In the lab, Fe3Sn2 (R-3m) shows an ordered moment of 2.1 μB (single crystal, for Fe, 5 K, saturation magnetization per Fe). kagome Fe3Sn2 (space group R-3m) was studied in revPBE+D3, where its spin moment of Fe equals 2.13 μB.
Experiment gives Bi2Fe4O9 (Pbam) an ordered moment of 3.52 μB (single crystal, for Fe, 15 K, single-crystal neutron diffraction). mullite-type Bi2Fe4O9 was studied in vdW-DF3-opt2, where its spin moment of Fe equals 3.38 μB and its spin moment of O equals 0.18 μB.
In experiments on BaFe2Se3 (Pnma), the ordered moment is 2.8 μB (orthorhombic Pnma, powder, for Fe, neutron scattering). orthorhombic BaFe2Se3 (space group Pnma, no. 62) was studied in HSE06+D3, where its spin moment of Fe equals 3.38 μB.